Calculated properties

AlCu2Co2Ni (space group No. 44), constrained to the IrCo2Cu2Al lattice | r²SCAN+rVV10 (remark: doubtful: the average over energy may be far from the value at the Fermi level itself, and can even change the other way) | electronic density of states near the Fermi level (within about 0.2 eV): 0.662 states/eV per atom
In3Al2P2Bi3 (space group R3m) | DFT-HSE06 | electronic density of states near the Fermi level (within about 0.2 eV): 0.044 states/eV per atom
Au2PSe (space group R-3m) | DFT-r2SCAN | electronic density of states near the Fermi level (within about 0.2 eV): 0.427 states/eV per atom | mean Fermi velocity ⟨vF⟩: 8.377 10⁵ m/s
Sn2MoS2Se4 (space group No. 156), pressurized to 3 GPa | DFT (LDA) | electronic density of states near the Fermi level (within about 0.2 eV): 0.188 states/eV per atom
PdIrHf2 (space group No. 225), constrained to the Hf2MnPd lattice | vdW-DF-cx | electronic density of states near the Fermi level (within about 0.2 eV): 0.734 states/eV per atom | mean Fermi velocity ⟨vF⟩: 5.213 10⁵ m/s
SnInCu2Pd2 (space group No. 107), +1.6% isotropic strain within the (110) plane | PBEsol+SOC | electronic density of states near the Fermi level (within about 0.2 eV): 0.395 states/eV per atom
SnAlInLa (space group No. 47) | r²SCAN+SOC (remark: doubtful) | electronic density of states near the Fermi level (within about 0.2 eV): 0.572 states/eV per atom | mean Fermi velocity ⟨vF⟩: 5.858 10⁵ m/s
PdCo2Fe4Mn (space group No. 139) | DFT-r2SCAN | electronic density of states near the Fermi level (within about 0.2 eV): 0.635 states/eV per atom | degree of spin polarisation around EF: -54.15 % | G_VRH: 75.74 GPa | Hill-averaged Young's modulus: 196.8 GPa | elastic stiffness constant C11: 230.9 GPa | elastic stiffness constant C12: 129.8 GPa
Cu2Se3 (space group No. 71) | DFT-HSE06 | electronic density of states near the Fermi level (within about 0.2 eV): 0.203 states/eV per atom
AlGaHfTi (space group No. 47), constrained to the TiNbGaAl lattice | DFT-PBEsol | electronic density of states near the Fermi level (within about 0.2 eV): 0.663 states/eV per atom | mean Fermi velocity ⟨vF⟩: 4.772 10⁵ m/s
Bi3Se4 (space group No. 166), +2% [0001] uniaxial strain, lateral dimensions fixed | rev-vdW-DF2 | electronic density of states near the Fermi level (within about 0.2 eV): 0.411 states/eV per atom | E_strained − E_unstrained: 1.036 meV atom⁻¹ | σ (uniaxial, tension positive): 0.579 GPa
Ni5Hf (space group No. 65) | DFT-r2SCAN | electronic density of states near the Fermi level (within about 0.2 eV): 1.002 states/eV per atom
Zr2LaBaO6 (space group No. 123), constrained to the BaLaTi2O6 lattice | DFT-PBEsol | electronic density of states near the Fermi level (within about 0.2 eV): 0.287 states/eV per atom
CdTe (space group No. 221) | WC | electronic density of states near the Fermi level (within about 0.2 eV): 0.758 states/eV per atom | mean Fermi velocity ⟨vF⟩: 7.511 10⁵ m/s
ZnPt6Mo (space group No. 123) | r²SCAN+rVV10 | electronic density of states near the Fermi level (within about 0.2 eV): 0.636 states/eV per atom
AlZnCuCa (space group No. 160) | DFT-PBEsol | electronic density of states near the Fermi level (within about 0.2 eV): 0.418 states/eV per atom | mean Fermi velocity ⟨vF⟩: 6.637 10⁵ m/s | G_VRH: 34.95 GPa | Hill-averaged Young's modulus: 87.09 GPa | elastic stiffness constant C11: 152.3 GPa | elastic stiffness constant C12: 45.15 GPa
CuNiPdSi (space group No. 119), constrained to the PdNiCuGa lattice | HSE12 | electronic density of states near the Fermi level (within about 0.2 eV): 0.277 states/eV per atom | degree of spin polarisation around EF: -8.36 % | maximum local spin moment: 0.899 Bohr magnetons
Ga2CdPtBa (space group No. 119), [110] axis strained uniaxially by -1.5% | DFT (LDA) | electronic density of states near the Fermi level (within about 0.2 eV): 0.641 states/eV per atom
RhSrCl6 (space group No. 166) | DFT-r2SCAN | electronic density of states near the Fermi level (within about 0.2 eV): 0.584 states/eV per atom | degree of spin polarisation around EF: -99.11 % | maximum local spin moment: 0.580 Bohr magnetons
InBP2 (space group No. 115) | DFT-PBEsol | electronic density of states near the Fermi level (within about 0.2 eV): 0.025 states/eV per atom
AlSrB2O6 (space group No. 148), constrained to the SrInB2O6 lattice | AM05 | electronic density of states near the Fermi level (within about 0.2 eV): 0.607 states/eV per atom
Mn2SSe (space group No. 141), constrained to the Mg2SSe lattice | TM | electronic density of states near the Fermi level (within about 0.2 eV): 0.349 states/eV per atom | degree of spin polarisation around EF: 20.42 % | maximum local spin moment: 4.356 Bohr magnetons
full-Heusler SnCo2Sc, +1.5% isotropic strain within the (001) plane | LDA (VWN) | electronic density of states near the Fermi level (within about 0.2 eV): 0.488 states/eV per atom | mean Fermi velocity ⟨vF⟩: 3.469 10⁵ m/s | degree of spin polarisation around EF: 55.95 % | maximum local spin moment: 0.611 Bohr magnetons [expt.: unstrained SnCo2Sc (Fm-3m): ordered moment 0.55 μB (for Co, magnetization at 5 K)]
Pt3Ir3Rh2 (space group No. 21) | HISS | electronic density of states near the Fermi level (within about 0.2 eV): 0.808 states/eV per atom